r2SCAN+rVV10 gives rhombohedral Ge1 Mg1 P4 Sc2 [No. 166] a magnetic moment of 0.00 μ_B/atom.

r2SCAN gives monoclinic Fe2 Li1 N3 Sr2 [No. 15] a closest Fe–N contact distance of 1.86 Å, a closest Li–N contact distance of 1.98 Å and a closest Sr–N contact distance of 2.57 Å.

r2SCAN gives a cerium atom occupying a tungsten site (Ce<sub>W</sub>) in O-W glass (25 at.% W, balance O) (Δμ_Ce = 0 (fcc), Δμ_W = 0 (bcc), E<sub>F</sub> − E<sub>VBM</sub> = 0, site average) (remark: the same calculation in HSE06 failed its lab check; a learned potential made the glass) an E<sub>f</sub> (q = 0) of -0.86 eV, an E<sub>f</sub> (q = -1) of 0.74 eV, an E<sub>f</sub> (q = -2) of 1.23 eV and an E<sub>f</sub> (q = -3) of 3.72 eV.

r2SCAN+rVV10 gives orthorhombic Ba2 Bi1 Eu1 Na3 Sb2 [No. 38] a closest Na–Bi contact distance of 3.19 Å, a closest Na–Sb contact distance of 3.19 Å, a closest Eu–Bi contact distance of 3.42 Å and a closest Ba–Sb contact distance of 3.58 Å.

HSE06 predicts that tetragonal Br2 Li4 O1 [No. 139] (ε_[110] = +1.5%, uniaxial) has a unit cell dimension a of 3.928 Å, a c-axis lattice parameter of 13.71 Å, a density of 3.195 g cm⁻³, a mean NN distance of 2.153 Å, a shortest Li–neighbor distance in the first coordination shell of 1.871 Å and a longest center-to-vertex distance in the Li coordination polyhedron of 1.964 Å.

r2SCAN predicts that monoclinic Ge12 Ni19 [No. 5] (at T = 300 K) (remark: metallic, and in good metals electrons carry most of the heat; the lattice part leaves out scattering by electrons, so may be too high) has a κ<sub>L</sub>,a of 1.4 W/mK, a lattice thermal conductivity along the b axis of 1.4 W/mK and a lattice thermal conductivity κ<sub>l</sub> in the c direction of 1.2 W/mK.

r2SCAN+rVV10 predicts that orthorhombic Ag1 Ba1 Gd1 S3 [No. 63] (at T = 600 K) has a median heat-carrier MFP of 8.7 nm, a median group velocity of heat-carrying phonons of 1.9 km/s and a median lifetime of heat-carrying phonons of 4.9 ps.

r2SCAN+rVV10 gives tetragonal Ba1 Sb2 Sc2 [No. 139] an average QTAIM atomic volume of Ba of 30.4 Å^3, an average QTAIM atomic volume of Sc of 14.7 Å^3 and an average QTAIM atomic volume of Sb of 47.5 Å^3.

r2SCAN+U gives Y2VO5 [C2/c] an E<sub>VBM</sub> − E<sub>VBM</sub>(opposite spin) of 2.52 eV and an energy of the other spin channel's band edge above the conduction band minimum of 0.69 eV.

r2SCAN gives hexagonal Hf1 Ru1 Sn1 [No. 189] an optical absorption per unit volume of a small spherical particle in water between 400 and 700 nm of 7.6 μm²/μm³ and an optical absorption per unit volume of a small spherical particle in water between 700 and 1350 nm of 2.4 μm²/μm³.

r2SCAN+rVV10 with HSE06 band edges gives the tetragonal CuInS<sub>2</sub>(110)/cubic CuBr(110) interface (remark: not checked against measurements) a VBO (film − the substrate) of -0.03 eV and a CBO (film − the substrate) of -1.03 eV.

HSE06 + spin-orbit coupling gives negative charge carriers (e⁻) in trigonal Cu2 Ga1 O4 Sc1 [No. 164] an absolute Seebeck coefficient S(T = 300 K) at doping level N = 1e+18 cm⁻³ of -403 uV/K, an absolute Seebeck coefficient S(T = 300 K) at doping level N = 1e+19 cm⁻³ of -213 uV/K and an absolute Seebeck coefficient S(T = 300 K) at doping level N = 1e+20 cm⁻³ of -70 uV/K.

HSE06 predicts that C on O's site in amorphous Hf2Si2O5N2 (remark: this method missed its lab check in oxides; a learned potential made the glass) has a σ[ε<sub>vert</sub>(+2→+1) − E<sub>VBM</sub>] over sites of 0.41 eV, a σ[ε<sub>vert</sub>(+1→+2) − E<sub>VBM</sub>] over sites of 0.39 eV, a σ[ε<sub>vert</sub>(+1→0) − E<sub>VBM</sub>] over sites of 0.34 eV, a σ[ε<sub>vert</sub>(0→+1) − E<sub>VBM</sub>] over sites of 0.50 eV, a σ[ε<sub>vert</sub>(-1→0) − E<sub>VBM</sub>] over sites of 0.17 eV and a σ[ε<sub>vert</sub>(-1→-2) − E<sub>VBM</sub>] over sites of 0.31 eV.

r2SCAN predicts that tetragonal Ag1 Pd2 Sr5 [No. 140] has a CIELAB lightness L* of 80, a CIE a* of 0.00, a b* of 9 and a CIELAB chroma of 9.

HSE06 gives trigonal Br3 Cl1 H2 Y2 [No. 156] a theoretical E<sub>g</sub> of 4.74 eV.

r2SCAN predicts that monoclinic Cu2 In2 S3 Te1 [No. 5] (at T = 300 K) has a κ<sub>L</sub>,a of 6.3 W/mK, a lattice thermal conductivity along the b axis of 6.0 W/mK and a lattice thermal conductivity κ<sub>l</sub> in the c direction of 6.6 W/mK.

r2SCAN+U predicts that cubic Mn1 O6 Pu1 Ra2 [No. 225] has an average Bader charge of Ra of 1.61 e, an average Bader charge of Mn of 1.98 e, an average Bader charge of Pu of 2.38 e and an average Bader charge of O of -1.26 e.

r2SCAN+U predicts that trigonal In1 La1 Mo2 O8 [No. 164] has an energy above the convex hull of 190 meV/atom and a density of 3.87 g cm⁻³.

r2SCAN gives Lu substituting for Sc (site 2 of 3) in YSc2InN4 [C2/m] (1 in 12) a unit cell dimension a of 10.40 Å, a unit-cell parameter b of 4.666 Å, a c-axis lattice parameter of 9.334 Å, an average distance from the dopant site to its 6 nearest neighbors of 2.342 Å and a volume change per atom of 0.639 %.

HSE06 gives monoclinic Hg2 Te3 Zn1 [No. 9] a theoretical E<sub>g</sub> of 0.66 eV.

r2SCAN predicts that orthorhombic Au3 In2 Mg1 Y3 [No. 38] has a Re(ε) at 633 nm of -4.7 and an absorptive part ε<sub>2</sub> of the complex permittivity for 633 nm light of 22.

r2SCAN gives MnPd2Zn [Pmmm] a density of states at the Fermi level of 0.22 per eV per atom.

HSE03 gives orthorhombic C<sub>10</sub>H<sub>6</sub>N<sub>4</sub>O<sub>4</sub> [No. 69] (at a pressure of 0.5 GPa) a theoretical minimum direct band gap of 2.723 eV.

r2SCAN gives tetragonal Fe1 Ir3 P4 Y2 [No. 115] a number of electrons in occupied 3p states per P atom of 3.6 and a barycentre of the filled part of the P 3p band referenced to the Fermi energy of -5.27 eV.

HSE06 gives Al on Si's site next to Mg on Si's site in alpha-quartz SiO2 [P3221] (remark: the host may rearrange around Al_Si–Mg_Si(0)) a spin magnetic moment in the 0 charge state of 1 Bohr magnetons.

HSE06 gives C13H18N2O5 [P21] a theoretical E<sub>g</sub> of 4.69 eV.

r2SCAN+U predicts that monoclinic Mg1 Mn1 Na2 O4 [No. 10] has a closest Mn–O contact distance of 1.91 Å, a closest Mg–O contact distance of 2.06 Å and a closest Na–O contact distance of 2.28 Å.

r2SCAN predicts that trigonal Cu2 In1 O4 Y1 [No. 164] has a formation energy from the elements of -1.94 eV atom⁻¹.

In the lab, EuNi2P2 (I4/mmm) shows a band gap of 0 eV (a metal, no gap). HSE06 predicts that EuNi2P2 [I4/mmm] has a theoretical E<sub>g</sub> of 0.00 eV.

r2SCAN+U gives monoclinic Ca1 Co2 O8 P2 [No. 15] an effective mass of holes at 6° to the c-axis of 1.9 m_e, a m<sub>h</sub>* (6° from a*) of 9.4 m_e and a hole mass along the b-axis of 12 m_e.

r2SCAN gives monoclinic K1 Np1 O6 V1 [No. 5] a magnetic moment of 0.11 μ_B/atom.

r2SCAN+rVV10 gives monoclinic Au1 Ba1 Te3 Y1 [No. 11] a phonon free energy F<sub>ph</sub>(50 K) of 14 meV/atom, a phonon free energy F<sub>ph</sub>(100 K) of 5 meV/atom, a phonon free energy F<sub>ph</sub>(200 K) of -30 meV/atom, a phonon free energy F<sub>ph</sub>(298 K) of -76 meV/atom, a phonon free energy F<sub>ph</sub>(600 K) of -262 meV/atom and a phonon free energy F<sub>ph</sub>(1000 K) of -570 meV/atom.